{"formula": "Cu1 Ge1 O3", "sg": "P2_1/c", "xc": "r²SCAN", "volume [Å³ per atom]": 10.2, "experiment": "Cu1 Ge1 O3 (Pmma): volume = 11.98 Å³/atom (diffraction)"}
{"formula": "Fe1 Ni6 Pd2", "sg": "C2/m", "xc": "r²SCAN", "log moment slope with log volume": 0.52, "hydrostatic bulk modulus [GPa]": 202}